At the DFT (r2SCAN) level, HfCuSi2 (space group P4/nmm) (+2.4% biaxial strain in (001), no Poisson relaxation) shows a min. optical phonon freq. at Γ (imag. as negative) of 100.6 cm-1.
At the hybrid DFT (HSE06) level, the (001) surface of VMo2 (space group C2/m) (d_slab = 17.4 Å) shows a computed band gap Eg of 0.0 eV.
At the r2SCAN and r2SCAN+rVV10 level, Ba2SrBi2 (space group Cmc21) (remark: signs depend on the cell's orientation) shows an electronic contribution to the Pockels coefficient r23 of 2.26 pm/V, an electronic contribution to the Pockels coefficient r42 of 2.23 pm/V, an electronic contribution to the Pockels coefficient r13 of -0.50 pm/V, an electronic contribution to the Pockels coefficient r51 of -0.50 pm/V and an electronic contribution to the Pockels coefficient r33 of -0.98 pm/V.
At the DFT (PBEsol) level, Ce2CuO4 (space group I4/mmm) shows a density of states within about 0.2 eV of the Fermi energy of 1.330 states/eV per atom, a spin polarisation of the electronic states near the Fermi level of 80.88 % and a largest local spin magnetic moment μ_spin of 0.623 μB.
According to DFT (r2SCAN), TiVAl (space group C2/m) has a 44 component of the elastic stiffness tensor in Voigt notation of 31.5 GPa, a 55 component of the elastic stiffness tensor in Voigt notation of 88.4 GPa, a 66 component of the elastic stiffness tensor in Voigt notation of 120 GPa, a 15 component of the elastic stiffness tensor in Voigt notation of -10.1 GPa, a 25 component of the elastic stiffness tensor in Voigt notation of -3.1 GPa and a 35 component of the elastic stiffness tensor in Voigt notation of -3.3 GPa.
At the DFT (r2SCAN) level, Cu5In (space group Cmmm) shows a Cu 3d PDOS at EF (states/eV/Cu atom) of 0.098, an In 5s PDOS at EF (states/eV/In atom) of 0.11 and an In 5p PDOS at EF (states/eV/In atom) of 0.47.
At the r2SCAN+rVV10 level, melt-quenched amorphous B0.28C0.72 (2.901 g/cc) (remark: a learned potential made the glass) shows a Cahill–Pohl κ_min at 300 K of 1.9 W/(m K), a glass-limit thermal conductivity from Cahill's formula for T ≫ ΘD of 4.9 W/(m K), a longitudinal wave velocity of 14.2 km/s and a shear sound velocity of 8.53 km/s.
According to GFN1-xTB (tight binding), B2NAs (space group P3m1) (remark: doubtful: it relaxed to a cell whose proportions differ from the given one's by over 8%) has an atomic volume of 12 A^3/atom.
At the r2SCAN+rVV10 level, Bi4As3Se (space group Pm) shows a distance between the nearest bismuth and arsenic atoms of 2.81 Å and a distance between the nearest bismuth and selenium atoms of 2.92 Å.
At the hybrid DFT (HSE06) level, In4SnSe4 (space group Pa-3) shows a computed minimum vertical gap between the valence and conduction bands of 1.72 eV, a computed fundamental gap including spin–orbit effects of 1.57 eV and a computed lowest direct energy gap with spin–orbit effects of 1.57 eV. Measurements on it find a band gap of 1.6 eV (powder, diffuse reflectance UV-visible spectroscopy).
According to HSE06+SOC, CoSc7Br12 (space group R-3) (remark: The electrons are so heavy that they may hop rather than move in bands, which the calculation assumes) has an a-axis electrical conductivity per relaxation time σ/τ of the undoped material at 300 K of 3.3e-05 ×10¹⁸ per Ω m s, an a-axis electrical conductivity per relaxation time σ/τ of the undoped material at 600 K of 0.024 ×10¹⁸ per Ω m s, an a-axis electrical conductivity per relaxation time σ/τ of the undoped material at 900 K of 0.21 ×10¹⁸ per Ω m s, a conductivity-to-relaxation-time ratio (undoped, c direction, 300 K) of 3.8e-05 ×10¹⁸ per Ω m s, a conductivity-to-relaxation-time ratio (undoped, c direction, 600 K) of 0.027 ×10¹⁸ per Ω m s and a conductivity-to-relaxation-time ratio (undoped, c direction, 900 K) of 0.24 ×10¹⁸ per Ω m s.
At the r2SCAN+rVV10 level, a W substitutional on Mn (WMn) (next to 4 Co and 4 Mn) in Mn2CoAl (space group F-43m) (1 out of 16) (remark: doubtful) shows a substitution energy of 0.8 eV.
At the r2SCAN+rVV10 shifted to the HSE06 gap level, Tl2InGaBr6 (space group R-3) shows a computed offset of the absorption onset above the band gap of 0.41 eV, an energy at which direct absorption first reaches 10 per micrometre of 2.48 eV, a direct-transition absorption coefficient α(589 nm) of 0.00 per μm and an ideal solar cell efficiency for a 0.5 μm thick absorber with direct absorption only of 10.8 %.
At the DFT (r2SCAN) level, CsNa(SH)2 (space group I4/m) shows a Cs 5p orbital occupancy per atom of 6.0, a barycentre of the filled part of the Cs 5p band referenced to the valence band edge Ev of -7.32 eV, a H 1s orbital occupancy per atom of 0.8, a barycentre of the filled part of the H 1s band referenced to the valence band edge Ev of -6.82 eV, a S 3p orbital occupancy per atom of 5.0 and a barycentre of the filled part of the S 3p band referenced to the valence band edge Ev of -1.20 eV.
At the DFT (r2SCAN) level, MoAt3 (space group P63/mcm) (remark: With all its spins parallel, the crystal lies 187 meV per spin above this order in r2SCAN+rVV10, which is far more than in the model. So its spins don't follow the model, and none of these values can be relied on) shows a ⟨μ_spin(Mo)⟩ including induced moments of 2.69 μB.
At the MACE-MPA-0 (machine-learned potential) level, SrCaY2Au4Zn4 (space group C2/m) (+2.4% biaxial strain in (001), no Poisson relaxation) shows a min. optical phonon freq. at Γ (imag. as negative) of 39.54 cm-1.
According to r2SCAN with HSE06 band edges, Si on Zn's site in Zn2SiO4 (space group I-42d) (in the growth that favours it most) (remark: further charges may be stable) has an E_form at the VBM (q = +2) of -4.51 eV, an E_form at the VBM (q = +1) of -0.01 eV and an E_form at the VBM (q = 0) of 4.56 eV.
According to DFT (r2SCAN), TbCuAl (space group P-62m) has a real part of the relative permittivity at 633 nm of 0.01 and an imaginary part of the dielectric constant at a wavelength of 633 nm of 19.
According to GW (G₀W₀@r2SCAN), K8SrCaW4ReO20(AsO4) (space group P1) has a computed band gap Eg of 6.1 eV.
At the r2SCAN+rVV10 level, a Ru2Si(001)/Cu2SiSe3(010) junction shows a minimum interfacial distance of 2.33 Å and an interface dipole of -0.132 eV.
At the DFT (PBEsol) level, Sr2InAs2 (space group Cmc21) shows an E_f of -0.8 eV per atom.
At the DFT (r2SCAN) level, TbMn2Ge2 (space group I4/mmm) shows a mean Bader charge on terbium atoms of 1.59 e, a mean Bader charge on manganese atoms of 0.40 e and a mean Bader charge on germanium atoms of -1.20 e.
According to DFT (r2SCAN), LiNbAs2O7 (space group P1) has a hole eff. mass (6° from [011]) of 1.7 mₑ, a hole eff. mass (9° from [01−1]) of 2.3 mₑ and a mh at 8° to the (100) plane normal of 7.9 mₑ.
According to DFT (r2SCAN), Sc5Pd4Cu (space group P4/mmm) has a volume-normalised absorption cross-section of a small spherical particle in water over 400–700 nm of 31 μm²/μm³ and a volume-normalised absorption cross-section of a small spherical particle in water over 700–1350 nm of 6.0 μm²/μm³.
At the hybrid DFT (HSE06) level, Cd4ZnO5 (space group R3m) shows a magnetic moment per atom of 0.0 Bohr magnetons per atom.
According to DFT (r2SCAN), a-Fe–Co–Zr (58 at.% Fe, 28 at.% Co and 14 at.% Zr) (remark: a learned potential made the glass) has a ρ of 7.801 g/cm3, an average coordination number Z of 12.65, a mean bond distance of 2.658 Å and an E_form of 0.009 eV per atom.
According to DFT (r2SCAN), VCuGaAl (space group Pmmm) has a spectral reflectance R(λ) at 450 nm of 44 %, a spectral reflectance R(λ) at 550 nm of 47 %, a spectral reflectance R(λ) at 633 nm of 46 % and a spectral reflectance R(λ) at 650 nm of 46 %.
At the HSE06+SOC level, holes in Na2SO4-V (remark: The holes are so heavy that they may hop rather than move in bands, which the calculation assumes) shows a S at carrier concentration 1e+18 cm⁻³ and T = 900 K of 844 μV/K, a S at carrier concentration 1e+19 cm⁻³ and T = 900 K of 646 μV/K, a S at carrier concentration 1e+20 cm⁻³ and T = 900 K of 447 μV/K and a S at carrier concentration 1e+21 cm⁻³ and T = 900 K of 248 μV/K.
According to DFT-LDA, AlIn2Ga3PAs5 (space group R3) has an E_f of -0.3 eV per atom.
At the hybrid DFT (HSE06) level, Ti2VS4 (space group C2/m) shows a computed minimum vertical gap between the valence and conduction bands of 0.87 eV.
At the hybrid DFT (HSE06) level, holes in LiNdGe (space group P-62m) shows a maximum power factor divided by relaxation time at 600 K with a Seebeck coefficient magnitude of at least 100 μV/K of 31 ×10¹⁰ W/(m K² s).
According to hybrid DFT (HSE06), Nb4Co4Ga2BiSb (space group I-4) has a min. optical phonon freq. at Γ (imag. as negative) of 94.87 cm-1.